crystal & symmetry & system & theory & result & observed \\
\hline
Ag3Co(CN)6 & P-31m & - & r²SCAN & E$_{hull}$ 370 meV/atom; cohesive energy per atom 5.12 eV atom⁻¹; theoretical density 3.14 g/cc & - \\
Sr$_2$FeO$_4$ & #139 & parallel spins & WC & electronic density of states near the Fermi level (within about 0.4 eV) 0.376 states/eV per atom; spin polarization P close to the Fermi level -66.23 %; maximum site-projected spin moment 2.515 μB & Sr2FeO4 (I4/mmm): ordered moment = 3.5 μB (for Fe, the largest in a cycloid that falls to 1.9 μB, at 1.8 K, by neutron diffraction, on a powder) \\
RbKSe & Pnma & - & HSE06 & atomic volume 36.6 Å³ per atom & - \\
Y$_2$CuAu$_3$ & #99 & - & r²SCAN & lightness (L*) 77; color coordinate a* 3; colour coordinate b* 6; metric chroma C*$_{ab}$ 7 & - \\
Ti$_4$CrC$_5$ & #166 & - & revTPSS & magnetization M 0.00 μB per atom & - \\
Sc$_2$VO$_4$(AsO$_4$) & #119 & calculated at 300 K & r²SCAN & median free path ℓ of the phonons that carry heat 7.7 nm; median speed of heat-carrying phonons 3.0 km/s; median phonon scattering time for heat-carrying modes 2.0 ps & - \\
ScRhIr2B & P4/mmm & - & r²SCAN & EFG tensor eigenvalue V$_{zz}$ for Sc -0.80 ×10²¹ V/m²; asymmetry parameter of the electric field gradient at Sc 0.00; size of the Sc NMR quadrupolar coupling C$_Q$ 4.27 MHz; maximum scandium nuclear quadrupole resonance (NQR) frequency 0.914 MHz; asymmetry parameter of the electric field gradient at Rh 0.00 & - \\
Hf$_4$NbC$_4$ & #87 & - & r²SCAN & formation energy from the elements -0.91 eV atom⁻¹ & - \\